| Crystal | Space group | Case | Functional | Result | observed |
|---|---|---|---|---|---|
| Pb5ZnSe6 | C2/m | - | HSE | volume 27.8 Å³ per atom | - |
| cubic Hf3SiO8 | P-43m | - | PET-OMAD-S (machine-learned potential) | shear modulus (Hill average) 103.4 GPa; Young's modulus (Hill average) 271.8 GPa; elastic constant C11 404.4 GPa; elastic constant C12 164.2 GPa; elastic constant C44 93.52 GPa; Poisson's ratio (Hill average) 0.315 | - |
| monoclinic NpCaK2Te4 | P2/m | - | HSE | calculated band gap 1.26 eV | - |
| CaNiIn | C2/m | - | r²SCAN | elastic constant (C44) 38.0 GPa; elastic constant (C55) 23.3 GPa; elastic constant (C66) 46.3 GPa; elastic constant (C15) 9.1 GPa; elastic constant (C25) 8.3 GPa; elastic constant (C35) -9.8 GPa | - |
| trigonal W3Nb6Ca2Na2Te3O36 | P-3m1 | - | r²SCAN | net magnetic moment 0.00 μB per atom | - |
| MoO3 | Pm-3m | - | HSE | calculated band gap 0.84 eV | MoO3 (Pnma): band gap = 2.8 eV (powder, diffuse reflectance) |
| orthorhombic Al3Ga2InSb6 | Pmm2 | - | LDA | formation energy -0.16 eV per atom | - |
| tetragonal Sn4Ga8Mg3PbN16 | I-4m2 | spin-restricted | r²SCANh | calculated band gap 0.57 eV | - |
| Sr4NiRe2O12 | R-3m | - | r²SCAN+U | formation energy -2.55 eV per atom | - |
| monoclinic Al2KBr7 | P21/c | - | r²SCAN+rVV10 | mean Bader basin volume (K) 22.2 Å³; mean Bader basin volume (Al) 5.3 Å³; mean Bader basin volume (Br) 41.5 Å³ | - |
| F-43m AlP(100)/I4/mmm Sr4As2O(001) stack | - | - | r²SCAN+rVV10 with HSE06 band edges | valence offset (film less substrate) -0.92 eV; conduction offset (film less substrate) -0.40 eV | - |
| Cs4AgSb2Cl12 | R-3m | - | r²SCAN+rVV10 | width of hyperbolic range 0.00 eV; mean interband ε2 from 800 to 2500 nm 2.3 | - |